PET-OMat-S (machine-learned potential) predicts that CoPtIrAl3 (P4mm) (remark: without LO-TO splitting) has an ω_max(Γ) of 387 cm-1.
DFT-PBEsol gives InGa3As4 (P-4m2) (remark: without LO-TO splitting) an ω_max(Γ) of 262 cm-1.
PET-MAD-S 1.6 (machine-learned potential) gives YScGaN3 (P3m1) (remark: without LO-TO splitting) an ω_max(Γ) of 663 cm-1.
DFT-PBEsol predicts that rock-salt TiC (Fm-3m) (+2% biaxial strain in the (111) plane) (remark: without LO-TO splitting) has an ω_max(Γ) of 523 cm-1.
DFT-r2SCAN gives TiNb2N3 (P-6m2) (remark: without LO-TO splitting) an ω_max(Γ) of 624 cm-1.
DFT-r2SCAN gives rock-salt scandium arsenide (Fm-3m) (at 10 GPa) (remark: without LO-TO splitting) an ω_max(Γ) of 284 cm-1.
r2SCAN+rVV10 gives KGe2SiP3 (Pmc21) (remark: without LO-TO splitting) an ω_max(Γ) of 516 cm-1.
DFT-r2SCAN predicts that BaHgO2 (R-3m) (remark: without LO-TO splitting) has an ω_max(Γ) of 643 cm-1.
DFT-r2SCAN gives NiAs-type SnCu (at 6 GPa) (remark: without LO-TO splitting) an ω_max(Γ) of 262 cm-1.
DFT-r2SCAN predicts that TiWN2 (P-6m2) (remark: without LO-TO splitting) has an ω_max(Γ) of 634 cm-1.
r2SCAN+rVV10 gives Po3TeO9 (R-3) (remark: without LO-TO splitting) an ω_max(Γ) of 785 cm-1.
PET-OMat-S (machine-learned potential) gives hexagonal InGaO3 (P63/mmc) (-1.6% uniaxial strain along [0001]) (remark: without LO-TO splitting) an ω_max(Γ) of 647 cm-1.
DFT-PBEsol gives alpha-titanium (P63/mmc) (remark: without LO-TO splitting) an ω_max(Γ) of 191 cm-1.
DFT-PBEsol predicts that CdHgTe2 (P3m1) (remark: without LO-TO splitting) has an ω_max(Γ) of 144 cm-1.
DFT-PBEsol predicts that B2 RuTi (remark: without LO-TO splitting) has an ω_max(Γ) of 231 cm-1.
DFT-r2SCAN predicts that TaW3 (Pm-3m) (on the lattice of TaCo3) (remark: without LO-TO splitting) has an ω_max(Γ) of 360 cm-1.
DFT (LDA) gives Ti3CdC (Pm-3m) (remark: without LO-TO splitting) an ω_max(Γ) of 689 cm-1.
DFT-PBEsol gives MgZnTe2 (P3m1) (remark: without LO-TO splitting) an ω_max(Γ) of 263 cm-1.
DFT-PBE gives NiCuAl2 (P4/mmm) (remark: without LO-TO splitting) an ω_max(Γ) of 334 cm-1.
r2SCAN+rVV10 predicts that Li3AuTe2 (R-3c) (remark: without LO-TO splitting) has an ω_max(Γ) of 306 cm-1.
DFT-r2SCAN gives Li3Sc(BO3)2 (P21/c) (remark: without LO-TO splitting) an ω_max(Γ) of 1373 cm-1.
DFT-PBEsol predicts that half-Heusler LiCdN (remark: without LO-TO splitting) has an ω_max(Γ) of 339 cm-1.
r2SCAN+rVV10 gives Rb3BiBr6 (P42/m) (remark: without LO-TO splitting) an ω_max(Γ) of 164 cm-1.
Vashishta (force field) gives 2H-silicon carbide (P63mc) (at 3 GPa) (remark: without LO-TO splitting) an ω_max(Γ) of 1029 cm-1. As measured, SiC (3-layer polytype, F-43m) at ambient pressure has a highest zone-centre phonon of 795 cm⁻¹ (Raman).